| crystal | symmetry | system | expt. | theory | remark | result |
|---|---|---|---|---|---|---|
| Ti4CN3 | R-3m | - | - | r²SCAN | - | D_calc 5.29 g/cm3; signed distance to the hull of all other phases (positive above) 11 meV per atom; cohesive energy 6.81 eV atom⁻¹; DOS at EF 0.35 per eV per atom |
| Ga5Gd3O12 | Ia-3d | - | bulk modulus 172 GPa (garnet, single crystal, 298 K, from single-crystal stiffnesses) | r²SCAN | - | K0 173 GPa |
| Sc2SrS4 | Pnma | Sm_Sr center, defect formation energy minimized over growth conditions | - | r²SCAN with HSE06 band edges | - | formation energy ΔEf with the Fermi level at the center of the bandgap -0.76 eV |
| ZnTe | F-43m | - | volume 28.22 Å³/atom (diffraction) | bond-order (force field) | - | average volume per atom 27 Å^3/atom |
| ZnBeTe2 | Pmc21 | - | - | r²SCAN+rVV10 | - | Pugh's ratio B/G 1.74; vl 4.26 km s⁻¹; transverse acoustic velocity 2.43 km s⁻¹; average elastic wave velocity vm 2.70 km s⁻¹; Debye temperature 274 K; κ_min 0.59 W/(m·K) |
| Cr2AlC(0001) (P6_3/mmc)/Ti2AlC(0001) (P6_3/mmc) interface | - | - | - | r²SCAN+rVV10 | - | interface separation energy 5.09 J/m^2; minimum atom–atom distance between film and substrate 2.40 Å; CPD -0.0744 eV |
| Ni3MgCa2Ge4 | P-4m2 | - | - | r²SCAN | - | enthalpy of formation -0.5 eV atom⁻¹ |
| amorphous B20Fe67W8Zr5 alloy | - | - | - | r²SCAN | a learned potential made the glass | material density 8.556 g/cm3; formation energy E_f 0.056 eV atom⁻¹ |
| AlPSe3 | C2/m | - | - | r²SCAN+rVV10 | - | electron band mass 0.32 m0 |
| IrLa2Ge3 | P6/mmm | K_La center (next to 12 Ge), 1 of 8 replaced | - | r²SCAN | - | density of states within about 0.4 eV of the Fermi energy 0.423 states/eV per atom |
| Mo2CeO8 | P-3m1 | - | - | r²SCAN+D4 | - | K0 32 GPa |
| Mn5Nb4Hf | P4/mmm | - | - | r²SCAN | - | average volume per atom 14 Å^3/atom |
| In2Ca2S5 | - | nanosheet, bilayer, 180° twist, S on top of S | - | r²SCAN+D3(BJ) | - | valence band maximum below the vacuum level 5.9 eV |
| MnAu6In | C2/m | - | - | r²SCAN | - | single-crystal elastic constant C11 167 GPa; single-crystal elastic constant C12 124 GPa; single-crystal elastic constant C13 111 GPa; single-crystal elastic constant C22 151 GPa; single-crystal elastic constant C23 120 GPa; single-crystal elastic constant C33 146 GPa |
| m-HfO2 | - | nearest-neighbor F_i–N_O pair | - | PBE0 | N_O–F_i(+3) can rearrange into a lower defect; the host may rearrange around N_O–F_i(+3); N_O–F_i(+2) can rearrange into a lower defect; the host may rearrange around N_O–F_i(+2); N_O–F_i can rearrange into a lower defect | transition level ε(2+/3+) measured from the VBM 1.88 eV |
| TaLu2LaO7 | Cmcm | under biaxial strain of -0.75% in the (001) plane | - | r²SCAN0 | - | calculated energy gap 6.2 eV |
| ZnCd4S4Se | Cm | neutral Se_Cd center (site 3 of 4), pure-element reservoirs, 30-atom supercell | - | PBEsol | - | formation enthalpy 2.8 eV |
| TiSrC | C2/m | - | - | r²SCAN | - | average volume per atom 28 Å^3/atom |
| TiAs2S6 | R3 | -1.5% biaxial strain in the (0001) plane | - | PET-OMAD-S+D3(BJ) (machine-learned potential) | - | lowest zone-center optical phonon frequency (negative if imaginary) 76.79 cm^-1 |
| Y2CeCs2S6 | C2/m | - | - | r²SCAN+rVV10 shifted to the HSE06 gap | - | index of refraction at 589 nm for light polarized perpendicular to the ab-plane 2.14; real part of the refractive index for E ∥ a at 589 nm 2.36; real part of the refractive index for E ∥ b at 589 nm 2.37 |
| I-42m Cu2CdSiTe4(001) on F-43m ZnTe(100) | - | - | - | r²SCAN+rVV10 with HSE06 band edges | - | hole barrier from the film into the substrate -0.33 eV; electron barrier from the substrate into the film -1.23 eV |
| Ag2Pd2Ca3 | Cmmm | - | - | r²SCAN | - | plasma energy 4.99 eV; root-mean-square Fermi velocity 7.27 ×10⁵ m/s; ρ·λ 15.6 ×10⁻¹⁶ Ω m²; ωp,min 4.40 eV; Drude plasma energy (maximum over directions) 5.93 eV; resistivity–mean free path product along the best axis 11.0 ×10⁻¹⁶ Ω m² |
| Bi2CdCa2 | Cmc2_1 | - | - | HSE06 | without spin-orbit coupling | calculated energy gap 0.4 eV |
| FeSc6Te2 | P-62m | - | - | r²SCAN | - | N(EF) with SOC 0.84 per eV per atom |
| ZnMgSe2 | I-42d | electron trapped by its own lattice distortion | - | r²SCAN+rVV10 | no self-trapped carrier was found | EST 0.00 eV |
| HgAsP | R3m | - | - | RPA@r²SCAN | doubtful: it includes the strain energy of another functional's geometry | enthalpy of formation 0.1 eV atom⁻¹ |
| C6H15ClN2O | P2_1 | - | - | r²SCAN+rVV10 | - | modulus of elasticity in shear 6.7 GPa; modulus of elasticity 17.3 GPa; Poisson's coefficient ν 0.29; D_calc 1.26 g/cm3; bulk modulus (K) 12.4 GPa; universal anisotropic index 0.82 |
| Ti3NbMn | C2/m | - | - | r²SCAN | - | Ti 3d electron count per atom (filled states) 2.9; mean energy of the filled titanium 3d states measured from the Fermi level -1.33 eV; Nb 4d electron count per atom (filled states) 4.4; mean energy of the filled niobium 4d states measured from the Fermi level -1.66 eV; Mn 3d electron count per atom (filled states) 5.9; mean energy of the filled manganese 3d states measured from the Fermi level -1.91 eV |
| AlNaAsH | P6_3mc | pressurized to 6 GPa | - | r²SCAN | - | lowest zone-center optical phonon frequency (negative if imaginary) 79.99 cm^-1; average high-frequency dielectric constant 5.957; direction-averaged n(0) 2.441; Δn (ne − no) -0.400 |
| a-Ta0.6Zr0.4O2.3 | - | - | - | r²SCAN | a learned potential made the glass | ε(0) 19.050 |
| AlZn3Ni4 | I4/mmm | pressurized to 2.5 GPa | - | r²SCAN | - | density of states within about 0.2 eV of the Fermi energy 0.336 states/eV per atom |
| SbSe | P21/m | temperature: 300 | - | r²SCAN+rVV10 | - | lattice thermal conductivity along the most conductive direction at 300 K (BTE, r2SCAN) 2.85 W/(m·K); isotopically pure average lattice thermal conductivity at 300 K (r2SCAN, BTE) 1.48 W/(m·K); four-phonon scattering rate of heat-carrying phonons normalized to their total rate at 300 K (Boltzmann equation, r2SCAN functional) 14.4 %; Λ at κ_cum/κL = 0.5 (r2SCAN phonon BTE, 300 K) 11.5 nm; r2SCAN phonon thermal conductivity in the a direction at 300 K from Boltzmann transport theory 0.73 W/(m·K); b-axis lattice thermal conductivity at 300 K from the Boltzmann transport equation with r2SCAN 2.85 W/(m·K) |